| compound | symmetry | case | method | remark | result | experimental value |
|---|---|---|---|---|---|---|
| KNaSi$_{2}$ | No. 142 | - | r2SCAN | - | formation enthalpy -0.07 eV atom⁻¹ | - |
| Rb2S2 | Immm | - | r²SCAN+rVV10 | without LO-TO splitting | maximum zone-center phonon frequency (no LO-TO splitting) 481 cm⁻¹ | - |
| Mg2Au3Sn | P4/mmm | - | r2SCAN | - | shear elastic modulus 19.8 GPa; Young's modulus E 55.4 GPa; ν 0.40; D$_{calc}$ 11.1 g cm⁻³; bulk modulus B 89.6 GPa; universal anisotropy factor A$_{U}$ 1.3 | - |
| Cs$_{2}$W$_{3}$O$_{9}$(TeO$_{3}$) | No. 173 | - | PBE+U | - | stiffness matrix element C33 36.7 GPa; stiffness matrix element C44 12.2 GPa; stiffness matrix element C66 46.1 GPa | - |
| RhIrIn2 | Fm-3m | - | r2SCAN | - | reflectance at a wavelength of 450 nm 43 %; reflectance at a wavelength of 550 nm 49 %; reflectance at a wavelength of 633 nm 49 %; reflectance at a wavelength of 650 nm 50 % | - |
| NiPO4 | Cmcm | - | r²SCAN+U | - | magnetisation μ$_{0M}$ 0.49 T; Fermi-level spin polarization -32 % | - |
| C$_{26}$H$_{24}$CoN$_{2}$O$_{12}$ | No. 2 | - | r²SCAN+rVV10 | - | mean Bader basin volume V$_{Bader}$ of N 13.2 Å3; mean Bader basin volume V$_{Bader}$ of H 4.2 Å3; mean Bader basin volume V$_{Bader}$ of Co 9.1 Å3; mean Bader basin volume V$_{Bader}$ of C 9.6 Å3; mean Bader basin volume V$_{Bader}$ of O 16.8 Å3 | - |
| ScIn$_{2}$VO$_{6}$ | No. 146 | absolute temperature 600 K | r²SCAN+U | - | grain-interior phonon thermal conductivity parallel to a at 100 nm grain size 2.7 W/(m K); b-axis lattice thermal conductivity of a single 100 nm grain 2.7 W/(m K); intragrain lattice thermal conductivity along c for a grain size of 100 nm 2.6 W/(m K) | - |
| Sc$_{5}$Sb$_{4}$Te | No. 71 | - | r2SCAN | 98% if the elements aren't told apart | Wulff area ratio A$_{hkl}$/A$_{total}$ for the dominant form 65 % | - |
| Zn$_{0.2}$Sn$_{0.2}$O$_{0.6}$ glass | - | interstitial carbon atom ($\mathrm{C_{i}}$) | HSE06 | this method missed its lab check; a learned potential made the glass | SD of vertical charge transition level from E$_{VBM}$ across defect sites (q: -2 → -1) 0.43 eV | - |
| Si$_{0.22}$Te$_{0.78}$O$_{2}$ glass | - | - | r²SCAN with HSE06's shift | a learned potential made the glass | calculated Tauc gap 3.561 eV; real part of the refractive index at 633 nm 2.051 | - |
| chalcopyrite copper indium selenide | - | - | r2SCAN | - | interband contribution to ε$_{2}$ at 0.5 eV 3.0; interband contribution to ε$_{2}$ at 0.75 eV 2.9; interband contribution to ε$_{2}$ at 1 eV 3.0; interband contribution to ε$_{2}$ at 1.25 eV 3.2; interband contribution to ε$_{2}$ at 1.5 eV 3.8; interband contribution to ε$_{2}$ at 2 eV 7.9 | - |
| Ag2CuTaS4 | Pmn21 | (110) surface | r²SCAN+rVV10 | - | surface energy per unit area 0.32 J m-2 | - |
| Ca$_{3}$MgNi$_{2}$ | No. 12 | - | r²SCAN+rVV10 | - | CIELAB lightness 78; a* value 1; yellowness (b*) 4; colour coordinate C* (CIELAB) 5 | - |
| LaPdZnGe2 | I-4m2 | - | r2SCAN | - | single-crystal elastic constant C11 169 GPa; single-crystal elastic constant C12 57.4 GPa; single-crystal elastic constant C13 73.0 GPa; single-crystal elastic constant C33 164 GPa; single-crystal elastic constant C66 42.0 GPa | - |
| ZrSnO4 | Pmmm | - | PBEsol | - | energy relative to the ordered I41md structure -31.02 meV atom⁻¹ | - |
| ZnWN$_{2}$ | No. 194 | p-type carriers | r²SCAN + SOC | The undoped crystal's own electrons and holes change the coefficient by 10 μV/K or more up to 10¹⁸ per cm³ at 600 K and up to 10¹⁹ at 900 K, and the second set's often at heavier doping and lower temperature too. Those values, of which some even have their sign reversed, hang on the gap, and on giving electrons and holes the same relaxation time. r2SCAN usually makes a gap too narrow. HSE06 gives these bands a gap of 0.95 eV | maximum power factor divided by relaxation time at room temperature 3.2 ×10¹⁰ W/(m K² s); maximum power factor divided by relaxation time at 600 K 10 ×10¹⁰ W/(m K² s); maximum power factor divided by relaxation time at 900 K 19 ×10¹⁰ W/(m K² s) | - |
| pyrite-type silicon diarsenide | - | - | HSE06 | - | average volume per atom 18.2 Å3/atom | volume 18.21 Å³/atom (diffraction) |
| C$_{13}$H$_{13}$NOS | No. 4 | - | r²SCAN+rVV10 | - | density of states effective mass for electrons 13 m_0; N$_{c}$ at room temperature 1.2e+21 cm⁻³; energy distance from the lowest conduction band to the next 0.00 eV; m$_{h}$ 3.6 m_0; valence band DOS mass 3.3 m_0; effective DOS N$_{v}$ (T = 300 K) 1.5e+20 cm⁻³ | - |
| Na2Mg2BiAs | P4mm | - | HSE06 | - | calculated direct gap E$_{g}$^dir 0.92 eV; calculated E$_{g}$ (with SOC) 0.47 eV; calculated direct gap E$_{g}$,dir with spin-orbit coupling included 0.47 eV | - |
| MnHAsO4·H2O | P21 | - | r²SCAN+U+rVV10 | - | hole mass m$_{h}$ along the layers 1.9 m_0; valence band DOS mass 4.5 m_0; effective DOS N$_{v}$ (T = 300 K) 2.4e+20 cm⁻³; VB1–VB2 splitting in the spin channel of the VBM 0.00 eV; energy spacing ΔE between the α- and β-spin valence-band tops 0.05 eV | - |
| LiIn$_{3}$ | No. 139 | - | r2SCAN | - | softest optical mode frequency at q = 0 (negative if unstable) 68.45 cm⁻¹ | - |
| LaMg$_{2}$NbN$_{4}$ | No. 31 | - | r2SCAN | - | rms displacement of Nb along the a axis at 298 K 0.060 Å; square root of the b-axis mean-square displacement of Nb at 298 K 0.068 Å; root mean square atomic displacement (Nb, ∥ c, 298 K) 0.072 Å; rms displacement of N along the a axis at 298 K 0.082 Å; square root of the b-axis mean-square displacement of N at 298 K 0.087 Å; root mean square atomic displacement (N, ∥ c, 298 K) 0.091 Å | - |
| Ca$_{4}$BiSbS | No. 63 | - | HSE06 | - | calculated E$_{gap}$ 1.38 eV | - |